DFT results

Calculations on α-zirconium (P6₃/mmc, hexagonal) (-1% biaxial strain in the (0001) plane) with CHGNet 0.3.0 (machine-learned potential) yield a volume per atom of 23 A^3/atom. Experimentally, unstrained Zr (P63/mmc) has a volume of 23.28 Å³/atom (diffraction).

Calculations on monoclinic Ge4 I2 Te3 (Cm, monoclinic) with r2SCAN+D4 yield a mass per unit volume of 5.48 g cm⁻³.